Computed values

Compound, Symmetry, System, Theory, Remark, Volume [Å^3/atom], observed
YScRuAg, No. 99, -, LDA, -, 18.6, -
Ba2PdAl, No. 160, -, r2SCAN+rVV10, -, 38.2, -
MgYInSiO6, No. 146, -, LDA, -, 9.9, -
stannous telluride, No. 62, -, rev-vdW-DF2, -, 32.1, SnTe (Fm-3m): volume 31.11 Å³/atom (diffraction)
Pd5AgS, P4/mmm, -, optB88-vdW, -, 16.1, -
Mn3Cr(PO4)6, No. 146, -, r2SCAN+U, -, 11.9, -
WFe2Ni, No. 119, -, PBEsol, -, 11.6, -
TiSnPtS6, No. 146, -, rVV10, -, 21.4, -
ordered HfSi0.5Ge0.5O4, No. 119, -, optB88-vdW, -, 11.5, -
Ni7Ir, No. 123, -, r2SCAN, doubtful, 11.2, -
ordered Sn0.5Ge0.5O2, No. 152, -, r2SCAN, -, 15.1, -
CsKPdO2, C2/m, -, LDA, -, 17.2, -
Ca2Pt3GeSi4, No. 115, -, r2SCAN, -, 17.7, -
Pt5Ni, No. 123, ↑↓↑↓ spin stacking of (110) planes, PBEsol, -, 14.2, -
Cu2Al, Fm-3m, -, BLYP, -, 16.5, -
Cu2In2SnSb, No. 160, -, r2SCAN+rVV10, -, 21.4, -
Cs2Na3LiF6, No. 5, -, LDA, -, 15.0, -
K2SbBr5, No. 5, -, r2SCAN+rVV10, -, 40.3, -
Al3P2As, P3m1, +0.75% uniaxial strain along [1-100], PBEsol, -, 21.3, -
La2AuN, No. 63, -, r2SCAN, -, 22.4, -
Sr2PtCu, No. 160, -, LDA, -, 29.8, -
Sb4AlN5, No. 160, -, HSE06, -, 19.7, -
Na2YBiTe3Se, Pm, -2% biaxial strain in the (010) plane, r2SCAN, -, 30.1, -
barium ytterbium niobate, No. 225, -, r2SCAN, -, 14.8, -
Ti2V3Ni, No. 166, -, PBEsol, -, 13.8, -
K2HfH2F4, Amm2, -, SevenNet-l3i5 (machine-learned potential), -, 14.4, -
iron(III) selenite, No. 176, -, r2SCANh, -, 14.2, "volume 14.04 Å³/atom (293 K, diffraction)"
MgMn2Pt3, No. 123, -, r2SCAN, -, 15.0, -
NaPrMo2O8, I-4, -, r2SCAN, -, 13.6, -
K2Li2PuO4, No. 12, -, r2SCAN, -, 14.2, -
Mo2Ag2Cu, No. 107, at a pressure of 12 GPa, HSE06, -, 14.4, -
Sr3Hg3Sb4, No. 11, -, r2SCAN, -, 32.4, -